Simulation summary

Q: What does rVV10 give for H3BOF4 (P-1, no. 2) (1.5 GPa)?
A: The lowest optical phonon at the zone centre (negative if imaginary) is 87.34 cm⁻¹.

Q: What does r2SCAN+rVV10 with HSE06 band edges give for Fm-3m CaSe(100) covered by Pm-3m K3AuO(110)?
A: The valence offset (film less substrate) is -0.52 eV and the conduction offset (film less substrate) is -1.96 eV.

Task: estimate the r2SCAN+rVV10 with HSE06 band edges result for Te on Cd's site in Cd3ZnTe4 (I-42m) (site 4d at 0 0.5 0.25).
Answer: transition level above valence band (+2/+1) 0.13 eV, transition level below conduction band (+2/+1) 1.58 eV, transition level above valence band (+1/0) 0.48 eV, transition level below conduction band (+1/0) 1.23 eV, transition level above valence band (0/-1) 1.37 eV and transition level below conduction band (0/-1) 0.34 eV

Task: estimate the HSE06+D3(BJ) result for Ga2Se3 (C2/m, no. 12).
Answer: computed band gap 2.01 eV
Experiment gives Ga2Se3 (phase not stated) a band gap of 1.9 eV.

Q: What does r2SCAN+D3(BJ)-ATM give for a (110)-oriented surface of Nb5Mo3 (P4/mmm, no. 123) (film thickness 11.3 Å)?
A: The computed band gap is 0.00 eV.

Task: estimate the PBEsol result for La2YMn4Sn4 (Immm) (at 6 GPa) (remark: not the ground state).
Answer: net magnetic moment 1.05 μB per atom

Task: estimate the r²SCAN result for Ba3ZnIrO6 (C2/c, no. 15).
Answer: field gradient Vzz (Zn) -7.79 ×10²¹ V/m², field gradient's asymmetry (Zn) 0.85, quadrupole coupling size (Zn) 23.0 MHz and highest NQR line (Zn) 6.23 MHz

Task: estimate the r²SCAN result for cubic perovskite LiEuH3.
Answer: mean on site force constant (Li) 78 N/m, mean on site force constant (Eu) 76 N/m and mean on site force constant (H) 45 N/m

Task: estimate the PET-OMat-S (machine-learned potential) result for Mo2BGe (P63/mmc, no. 194).
Answer: lowest optical phonon at the zone centre (negative if imaginary) 93.85 cm⁻¹

Task: estimate the HSE06 with spin–orbit coupling result for p-type carriers in C4H8BNaO4 (C2/c, no. 15).
Answer: highest power factor over relaxation time (300 K) 8.1 ×10¹⁰ W/(m K² s), highest power factor over relaxation time (600 K) 12 ×10¹⁰ W/(m K² s) and highest power factor over relaxation time (900 K) 12 ×10¹⁰ W/(m K² s)

Task: estimate the strained cells' levels (r2SCAN, without spin-orbit coupling) result for Ag2ZnSiO4 (Pc, no. 7).
Answer: electrons' deformation potential 3.9 eV

Q: What does r2SCAN+rVV10 shifted to the HSE06 gap give for Rb2SbBr5 (I4mm)?
A: The refractive index at 589 nm (across c) is 2.09 and the refractive index at 589 nm (along c) is 1.87.

Task: estimate the HSE06 result for Gd2GeO5 (P21/c).
Answer: computed band gap 5.63 eV

Q: What does r²SCAN give for Sr5Zn (C2/m, no. 12)?
A: The magnetisation is 0.002 T and the spin polarisation at Fermi level is 8 %.

Q: What does r²SCAN give for ZnGaON (Pmc21, no. 26)?
A: The bulk modulus is 160 GPa.

Task: estimate the r²SCAN result for MnSb2O6 (P-31m, no. 162).
Answer: lattice constant a 5.216 Å, lattice constant c 4.639 Å, density 5.992 g/cm³ and mean distance to the nearest neighbour 2.022 Å
As measured, it has a = 5.207, c = 4.663 Å (298 K, diffraction).

Task: estimate the r²SCAN result for Rb (Fm-3m, no. 225).
Answer: electrons outside the atoms per formula unit 0.04

Q: What does r²SCAN give for MgPt2Ga (I4/mmm, no. 139)?
A: The states at Fermi level with spin-orbit coupling is 0.21 per eV per atom.

Q: What does r²SCAN give for Mg3Ni2Ga (Fd-3m)?
A: The rms displacement along one axis at 298 K (Mg) is 0.091 Å, the rms displacement along one axis at 298 K (Ni) is 0.080 Å and the rms displacement along one axis at 298 K (Ga) is 0.079 Å.

Q: What does r²SCAN give for SrZn2GeSi (I4mm, no. 107)?
A: The formation energy is -0.39 eV per atom.

Task: estimate the HSE06 result for Sr2LaTi2O7 (Cm).
Answer: computed band gap 0.00 eV

Task: estimate the r2SCAN+rVV10 with HSE06 band edges result for V_H in C13H20N2O (P-1, no. 2) (Wyck. 2i, x/a = 0.09, y/b = 0.23, z/c = 0.51).
Answer: unpaired electrons (charge +1) 0.00, unpaired electrons (charge 0) 1 and unpaired electrons (charge -1) 0.00

Task: estimate the r²SCAN result for BaAu2Ge (I-4m2, no. 119).
Answer: resistivity times mean free path along worst axis 37.0 ×10⁻¹⁶ Ω m²

Q: What does r²SCAN give for Rh5Zn4Si (P4/mmm, no. 123)?
A: The reflectance (450 nm) is 48 %, the reflectance (550 nm) is 50 %, the reflectance (633 nm) is 54 % and the reflectance (650 nm) is 54 %.

Task: estimate the r²SCAN result for NbPdB (Cmcm, no. 63).
Answer: field gradient Vzz (Nb) -2.13 ×10²¹ V/m², field gradient's asymmetry (Nb) 0.47, quadrupole coupling size (Nb) 16.5 MHz, highest NQR line (Nb) 2.70 MHz, field gradient Vzz (Pd) -1.87 ×10²¹ V/m² and field gradient's asymmetry (Pd) 0.73

Q: What does r2SCAN+rVV10 give for neutral As_Sb in Zr3Ni4Sb2As2 (Fmm2, no. 42) (33 atoms per supercell, pure elements as reference)?
A: The formation energy is -0.31 eV.

Q: What does r²SCAN give for BaIrGa2 (Cmcm, no. 63) (remark: doubtful)?
A: The density of states within about 0.2 eV of the Fermi level is 0.469 states/eV per atom.

Task: estimate the r2SCAN+rVV10 result for KSrCdBr5 (C2/c, no. 15).
Answer: formation energy -1.73 eV per atom

Q: What does HSE06 give for Ba2FeS3 (Pnma, no. 62)?
A: The computed least direct gap is 2.45 eV.

Q: What does HSE06 give for Co2MnO6 (P-1)?
A: The computed band gap is 2.38 eV.

Task: estimate the r²SCAN result for Ag3O (P-31m, no. 162) (remark: without LO-TO splitting).
Answer: highest zone-center phonon frequency 350 cm⁻¹

Task: estimate the r2SCAN with HSE06 band edges result for Pr_Sr in SrAl2O4 (P21, no. 4) (Wyckoff position 2a (0.2, 0, 0.03)) (remark: further charges may be stable).
Answer: emission width at 300 K (hole capture at charge 0) 0.65 eV